Atomic electron affinity
- tantalum: 0.33 eV
- ruthenium: 1.05 eV
- beryllium: no stable anion
- oxygen: 1.46 eV